First-principles data

According to LAK, tetragonal ordered TiZrGe₀.₅Si₀.₅ [P4mm, tetragonal] (remark: doubtful: it includes the strain energy of another functional's geometry) has a ΔH_f of -0.35 eV/atom.
At the HSE level, CaBe2P2 [P-3m1] shows an electronic dielectric constant of 8.21, a real part of the refractive index of 2.87, a refractive index anisotropy (Δn) of 0.079, a reflectivity below the band gap of 0.233 and an α_el of 13.5 Å³ per formula unit.
According to r²SCAN+rVV10, monoclinic C₉H₁₀O₂ [P2₁, monoclinic] has an average volume per atom of 8.8 Å^3/atom. Experimentally, it has a volume of 9.37 Å³/atom (173 K, diffraction).
At the r²SCAN level, the (201) surface plane of tetragonal Rb₂PdH₄ [P4₂/mnm, tetragonal] (terminated by H over half a layer of Rb, H and Pd) shows an energy of occupied surface states above the valence band maximum of 0.40 eV and a mean in-plane tensile surface stress of 0.2 N/m.
At the r²SCAN level, the (010) surface plane of orthorhombic Be₂Ge₅N₈ [Pmn2₁, orthorhombic] shows a surface ionization energy of 5.78 eV.
At the r²SCAN level, SrNi2Ir [R-3m] shows an on-site magnetic moment m_Ni of 0.35 μ_B and an on-site magnetic moment m_Ir of 0.36 μ_B.
According to r²SCAN+rVV10 shifted to the HSE06 gap, monoclinic Rb₃Ce₂AcSe₆ [C2/m, monoclinic] has a refractive index at 589 nm normal to the ab plane of 2.01, a refractive index n along [010] at λ = 589 nm of 2.11 and a real part of the refractive index for E ∥ a at 589 nm of 2.11.
According to r²SCAN, Y3GaO6 [Cmc21] (+2% biaxial strain in the (001) plane, other dimensions held) (remark: doubtful) has an orientationally averaged effective hole mass (harmonic average) of 1.826 m0.
According to r²SCAN + SOC, electron transport in tetragonal Li₄SrN₂ [I4₁/amd, tetragonal] has a thermopower at 900 K for a doping level of 1e+18 cm⁻³ of -494 μV K⁻¹, a thermopower at 900 K for a doping level of 1e+19 cm⁻³ of -300 μV K⁻¹ and a thermopower at 900 K for a doping level of 1e+20 cm⁻³ of -138 μV K⁻¹.
According to r²SCAN, tetragonal Sc₅Se₄ [I4/m, tetragonal] has a second-order elastic constant C16 of 1.8 GPa.
At the r²SCAN level, Ti3VGe2C2 [P3m1] (remark: metallic, and in good metals electrons carry most of the heat) shows an electronic thermal conductivity κ_e at room temperature estimated using the Wiedemann-Franz law of 19 W/m-K, a Pugh's ductility index (B/G) of 1.48, a longitudinal elastic wave velocity (v_l) of 7.46 km/s, a shear sound velocity of 4.45 km/s, a Debye sound velocity v_D of 4.92 km/s, a Debye temperature T_D of 625 K and a minimum lattice contribution to the thermal conductivity of 1.7 W/m-K.
According to r²SCAN + SOC, monoclinic Ag₅InF₈ [C2/m, monoclinic] (remark: The undoped crystal's own electrons and holes change the coefficient by 10 μV/K or more up to 10¹⁸ per cm³ at 600 K and up to 10²⁰ at 900 K, and the second set's often at heavier doping and lower temperature too. Those values, of which some even have their sign reversed, hang on the gap, and on giving electrons and holes the same relaxation time. r2SCAN usually makes a gap too narrow. HSE06 gives these bands a gap of 2.23 eV; The holes are so heavy that they may hop rather than move in bands, which the calculation assumes) has a Seebeck coefficient S (undoped, DOS scattering, 600 K) of -645 μV K⁻¹ and a Seebeck coefficient S (undoped, DOS scattering, 900 K) of -420 μV K⁻¹.
According to r²SCAN, hexagonal Sc₆AlSb₂ [P-62m, hexagonal] (remark: metallic, and in good metals electrons carry most of the heat) has a Pugh's ductility index (B/G) of 1.76, a longitudinal elastic wave velocity (v_l) of 5.50 km/s, a shear sound velocity of 3.13 km/s, a Debye sound velocity v_D of 3.47 km/s, a Debye temperature T_D of 362 K and a minimum lattice contribution to the thermal conductivity of 0.80 W/m-K.
At the r²SCAN level, hexagonal ScCo₃B₂ [P6/mmm, hexagonal] shows a logarithmic volume derivative of the magnetic moment of 3.17 and a bulk modulus −V(∂P/∂V) of 225 GPa.
According to r²SCAN with HSE06 band edges, N on C's site in 10H-SiC [P3m1] (site 1a at 0 0 0.68, in the growth that favours it most) has an E_form (E_F at midgap) of 0.18 eV.
At the r²SCAN+rVV10 level, triclinic KHS₄ [P-1, triclinic] shows a H quadrupolar coupling magnitude of 0.111 MHz and a highest zero-field quadrupole resonance frequency of the H nuclei of 0.090 MHz.
At the HSE06@PBE level, anti-K2NiF4-type K₄OBr₂ (+3% uniaxial strain along [110]) shows a computed energy gap of 2.48 eV.
According to HSE, the (100) surface of Ag2CuVTe4 [P-42m] (ending in half a plane of Ag over 2 Te, from the bulk band edges) has an E_vac − E_CBM of 3.27 eV.
At the r²SCAN with HSE06 band edges level, interstitial Ca in Ca2Ge [Fm-3m] (in the growth that favours it most) (remark: further charges may be stable) shows a formation energy at the VBM for charge state +2 of -1.23 eV, a formation energy at the VBM for charge state +1 of -0.30 eV and a formation energy at the VBM for charge state 0 of 0.71 eV.
At the r²SCAN+U level, monoclinic Sr₆Co₄O₁₃ [C2/m, monoclinic] shows an electron effective mass along the b axis of 1.8 m0 and an electron effective mass in a direction tilted 13 degrees from the c axis of 38 m0.
At the r²SCAN+rVV10 level, the (10-13) surface of Ge2Te3 [P-31m] shows a work function φ of 4.88 eV.
According to r²SCAN+rVV10, triclinic C₂₀H₂₂N₄O₆S₂ [P-1, triclinic] has an average volume of carbon atoms by Bader partitioning of 9.6 Å³, an average volume of hydrogen atoms by Bader partitioning of 6.0 Å³, an average volume of oxygen atoms by Bader partitioning of 18.2 Å³, an average volume of nitrogen atoms by Bader partitioning of 13.4 Å³ and an average volume of sulfur atoms by Bader partitioning of 17.1 Å³.
According to r²SCAN+U, triclinic NiCr₃(PO₄)₆ [P1, triclinic] has a calculated density of 3.17 g cm⁻³.
At the r²SCAN+U level, monoclinic V(BF₄)₂ [C2/c, monoclinic] shows a distance to the convex hull of 0.0 meV/atom and a calculated density of 2.42 g cm⁻³.
According to r²SCAN+rVV10, monoclinic Ni₁₂OsTa₇Te₁₂ [P2/m, monoclinic] has a calculated density of 9.76 g cm⁻³, an energy relative to the most stable decomposition products of 65 meV/atom, an atomization energy per atom of 5.21 eV/atom and a DOS at E_F of 0.45 per eV per atom.
According to GGA-PBEsol, tetragonal ScRuCo₂C [P4/mmm, tetragonal] (-1% biaxial strain in the (001) plane) has a lowest ω_opt(Γ) (< 0 if imaginary) of 143.9 cm⁻¹.
At the r²SCAN level, monoclinic CaCuCrSe₃ [P2₁/m, monoclinic] shows a ΔH_f of -1.12 eV/atom.
At the rVV10 level, Cr_Nb (site 2 of 2) in trigonal ordered NbMoS₁.₅Se₂.₅ [P3m1, trigonal] (1 in 6) shows a DOS within ~0.4 eV of E_F of 0.387 states/eV per atom, a spin polarisation in the vicinity of the Fermi level of -16.37 % and a highest spin moment of any atom of 1.684 μ_B.
At the r²SCAN level, tetragonal Pt₆ZnAl [P4/mmm, tetragonal] shows a plasma energy of 5.65 eV, a r.m.s. Fermi speed of 4.91 ×10⁵ m/s, a ρ_0λ product of 8.32 ×10⁻¹⁶ Ω m², a lowest free-carrier plasma energy of 5.52 eV, a max. plasma freq. of 5.72 eV and a ρλ along the most favorable axis of 8.05 ×10⁻¹⁶ Ω m².
According to HSE, the (001) surface plane of orthorhombic perovskite barium hafnium sulfide (10.4 Å film) (remark: doubtful: the cells may differ in a second way, such as a distortion that only some of them made, so their differences needn't come from the stated change) has an E_vac − E_CBM of 4.45 eV.
At the r²SCAN level, monoclinic Ca₂CuWO₆ [P2₁/c, monoclinic] shows a W–O nearest-neighbor distance of 1.91 Å, a Cu–O nearest-neighbor distance of 1.93 Å and a Ca–O nearest-neighbor distance of 2.32 Å.
According to r²SCAN, orthorhombic ThNbC₂ [Pnma, orthorhombic] has an interband imaginary permittivity ε″ at 3 eV of 11 and an interband imaginary permittivity ε″ at 5 eV of 10.